Computed values

With r2SCAN+rVV10, we obtain for rhombohedral Al2O3(11-23) covered by MnS(100), coincidence cell 2 a separation work of 1.37 J m-2, a shortest nearest-neighbour distance across the interface of 2.09 angstrom and an interface dipole potential step ΔV of 0.898 eV.
Calculations on ScZrCoRu [F-43m] with r2SCAN yield a mean atoms-in-molecules (AIM) charge on Sc of 1.50 e, a mean atoms-in-molecules (AIM) charge on Zr of 1.42 e, a mean atoms-in-molecules (AIM) charge on Co of -1.02 e and a mean atoms-in-molecules (AIM) charge on Ru of -1.90 e.
Calculations on Na3AgSn2O6 [C2/m] with r2SCAN yield an electron DOS effective mass of 0.32 m_0, a NC (300 K) of 4.5e+18 per cm³, a gap to the next-higher conduction band of 4.05 eV, an effective mass of a hole (m*h) of 9.1 m_0, an effective hole mass for density of states calculations of 12 m_0 and a NV (300 K) of 1.1e+21 per cm³.
Calculations on Cu6Fe2ZrS8 [P-4m2] with PBEsol (remark: not the ground state) yield a mean atomic volume of 17.1 A^3/atom.
Calculations on KB2TaO6 [R-3] with SevenNet-l3i5 (machine-learned potential) (remark: without LO-TO splitting) yield a highest phonon wavenumber at q = 0 (without LO–TO splitting) of 1195 cm^-1.
Calculations on Bi6CoO8(SO4)2 [C2] with r2SCAN+U and HSE06 yield a stiffness coefficient c11 of 70.8 GPa, a stiffness coefficient c12 of 27.4 GPa, a stiffness coefficient c13 of 44.1 GPa, a stiffness coefficient c22 of 89.1 GPa, a stiffness coefficient c23 of 28.3 GPa and a stiffness coefficient c33 of 115 GPa.
With PBEsol on HSE06 bands, we obtain for conduction-band electrons in α-AgAlO2 an all-valley density-of-states mass m_DOS at 300 K of 0.65 m_0, an effective density of states N_eff at 300 K of 1.3 ×10¹⁹ per cm³, a modelled thermopower at 300 K for a carrier density of 1 × 10¹⁸ cm⁻³ of -390 μV/K, a modelled peak thermoelectric power factor at 300 K of 8.4 μW/(cm K²), a high-frequency relative permittivity of 5.10 and an εs of 9.7.
With r2SCAN+rVV10, we obtain for SrMg(111) covered by TaNi3(100) a separation work of 2.46 J m-2 and a shortest nearest-neighbour distance across the interface of 2.39 angstrom.
With r2SCAN, we obtain for SrPdTeO6 [P312] a one-dimensional rms displacement of Sr atoms at 0 K of 0.041 angstrom, a one-dimensional rms displacement of Pd atoms at 0 K of 0.030 angstrom, a one-dimensional rms displacement of Te atoms at 0 K of 0.030 angstrom and a one-dimensional rms displacement of O atoms at 0 K of 0.056 angstrom.
Calculations on BaSrCuGeSi2 [Fmmm] with r2SCAN yield a Sr NQCC (absolute value) of 13.8 MHz, a highest Sr NQR frequency of 2.27 MHz, a Vzz(Cu) of 6.11 ×10²¹ V/m², a η of the EFG at Cu of 0.23, a Cu NQCC (absolute value) of 32.5 MHz and a highest Cu NQR frequency of 16.4 MHz.
With LDA, we obtain for YIn3AlN5 [Imm2] (on the lattice of ScIn3AlN5) a reciprocal of the direction-averaged inverse hole effective mass of 0.610 m_0.
Calculations on TiZn2Ga [P4/mmm] with r2SCAN yield a 3d orbital population per Ti atom (occupied states) of 3.3, a mean energy of the filled titanium 3d states measured from the Fermi level of -1.52 eV, a 3d orbital population per Zn atom (occupied states) of 9.9, a mean energy of the filled zinc 3d states measured from the Fermi level of -7.49 eV, a 4s orbital population per Ga atom (occupied states) of 1.4 and a mean energy of the filled gallium 4s states measured from the Fermi level of -6.79 eV.
Calculations on UAm3O7 [Cmcm] with r2SCAN+U shifted to the HSE06 gap yield a static index of refraction (electronic only) of 2.27, a high-frequency relative permittivity of 5.16, an index of refraction n for 589 nm light of 2.48, a long-wavelength Δn of 0.127, a birefringence Δn at 589 nm of 0.133 and a direct absorption onset at α = 1 μm⁻¹ of 2.29 eV.
Calculations on p-type conduction in Sr(ClO4)2·4H2O [P-1] with r2SCAN with spin–orbit coupling (remark: The holes are so heavy that they may hop rather than move in bands, which the calculation assumes) yield a thermoelectric power at 300 K and a carrier density of 1e+18 cm⁻³ of 760 μV/K, a thermoelectric power at 300 K and a carrier density of 1e+19 cm⁻³ of 562 μV/K, a thermoelectric power at 300 K and a carrier density of 1e+20 cm⁻³ of 364 μV/K and a thermoelectric power at 300 K and a carrier density of 1e+21 cm⁻³ of 171 μV/K.
With r2SCAN+rVV10, we obtain for the (4-3-11) surface plane of TlHg3Cd3SnAs3Se12 [R3] (remark: perhaps lowered by a distortion) an E_surf of 0.50 J m-2.
Calculations on tetragonal TlInSe2 with HSEsol yield an elastic modulus C33 of 85.2 GPa, an elastic modulus C44 of 13.0 GPa and an elastic modulus C66 of 12.4 GPa. Experimentally, TlInSe2 (I4/mcm) has a C33 of 83.54 GPa (single crystal, ultrasonic pulse-echo overlap), a C44 of 11.88 GPa (single crystal, ultrasonic pulse-echo overlap) and a C66 of 11.24 GPa (single crystal, ultrasonic pulse-echo overlap).
With r2SCAN, we obtain for Pt5Al3 [Pbam] a Fermi-level DOS including spin-orbit effects of 0.30 per eV per atom and a cohesive energy including spin-orbit coupling of 5.49 eV/atom.
With r2SCAN, we obtain for La2Pd3PtZn4 [P-4m2] an imaginary dielectric function ε2 (interband only) at 3 eV of 9.1 and an imaginary dielectric function ε2 (interband only) at 5 eV of 4.8.
Calculations on Na3Co(NO2)6 [R-3] with r2SCAN+U yield a N NQCC (absolute value) of 3.74 MHz and a highest N NQR frequency of 2.99 MHz.
With r2SCAN, we obtain for LaNiPtSn2 [P21/m] an abs. cross section per particle volume (small sphere in water, 400–700 nm) of 20 μm²/μm³ and an abs. cross section per particle volume (small sphere in water, 700–1350 nm) of 6.9 μm²/μm³.
Calculations on Y2Pt3GeSi4 [P-4m2] with HSE06 yield a computed band gap of 0.00 eV.
Calculations on holes in Ba5BiSbO2 [P4/mmm] with HSE06 with spin–orbit coupling yield a peak τ-scaled power factor σS²/τ at 300 K of 3.5 ×10¹⁰ W/(m K² s), a peak τ-scaled power factor σS²/τ at 600 K of 11 ×10¹⁰ W/(m K² s) and a peak τ-scaled power factor σS²/τ at 900 K of 19 ×10¹⁰ W/(m K² s).
With HSE06, we obtain for ZnNiAlO4 [C2/c] a computed smallest direct band-gap energy Eg,dir of 2.18 eV.
With r2SCAN, we obtain for the (110) surface of Nb7VO20 [Immm] an E_surf of 0.52 J m-2.
Calculations on P42/mnm SnO2(101) on Pnnm FeP2(001) with r2SCAN+rVV10 with HSE06 band edges yield a valence-band offset (film minus the substrate) of -3.09 eV and a conduction-band offset (film minus the substrate) of -1.86 eV.
Calculations on Cr3NiB3 [Cmcm] with r2SCAN yield an average Bader volume of Cr of 8.9 Å3, an average Bader volume of Ni of 10.2 Å3 and an average Bader volume of B of 8.1 Å3.
Calculations on Ca2EuIrO6 [R-3] with r2SCAN yield a 2p orbital population per O atom (occupied states) of 5.0 and a mean energy of the filled oxygen 2p states measured from the Fermi level of -3.54 eV.
Calculations on LaLuO3(100) covered by CuAlTe2(110), coincidence cell 2 with r2SCAN+rVV10 yield a separation work of 1.42 J m-2, a shortest nearest-neighbour distance across the interface of 1.74 angstrom and an interface dipole potential step ΔV of 1.43 eV.
With r2SCAN, we obtain for Mg3Ag2In [P4/mmm] an imaginary dielectric function ε2 (interband only) at 3 eV of 6.5 and an imaginary dielectric function ε2 (interband only) at 5 eV of 1.6.
Calculations on Li2CuTaSe4 [P-42m] with r2SCAN+rVV10 yield an electron DOS effective mass of 0.92 m_0, a NC (300 K) of 2.2e+19 per cm³, a gap to the next-higher conduction band of 0.46 eV, an effective mass of a hole (m*h) of 1.6 m_0, an effective hole mass for density of states calculations of 4.5 m_0 and a NV (300 K) of 2.4e+20 per cm³.
With PBEsol on HSE06 bands with spin–orbit coupling, we obtain for conduction-band electrons in wurtzite MgTe a highest phonon energy ħω_max of 36 meV.
With r2SCAN+rVV10, we obtain for C18H16Cl4N2O2 [P-1] an energy above hull (E_hull) of 294 meV per atom, a cohesive energy of 4.84 eV/atom and a calculated density of 1.65 g/cc.